{"compound": "GeMn3Zr2", "space_group": "P6_3/mmc", "method": "r²SCAN", "zirconium electric field gradient (Vzz) [×10²¹ V/m²]": -5.04, "ηQ(Zr)": 0.23, "Zr quadrupolar coupling constant CQ (absolute value) [MHz]": 21.5, "Zr NQR frequency ν_NQR (highest line) [MHz]": 6.37, "manganese electric field gradient (Vzz) [×10²¹ V/m²]": -2.84, "ηQ(Mn)": 0.59}
{"compound": "silver phosphate", "space_group": "C2/c", "system": "(11-1) face, terminated by half a plane of Ag, with O beneath", "method": "r²SCAN", "average surface stress (fxx + fyy)/2 (positive in tension) [N/m]": 1.1}
{"compound": "Zr2VAu", "space_group": "P4/mmm", "method": "AM05", "D(E) averaged from about 0.2 eV below to about 0.2 eV above EF [states/eV per atom]": 1.207, "⟨vF⟩ [10⁵ m/s]": 2.859}
{"compound": "B2 nickel monoaluminide", "space_group": "Pm-3m", "system": "(221) face, no spin", "method": "r²SCAN", "work function Φ [eV]": 4.6, "experimental value": "NiAl (CsCl structure (B2), Pm-3m): work function 4.81 eV ((110) face, photoemission low-energy cutoff)"}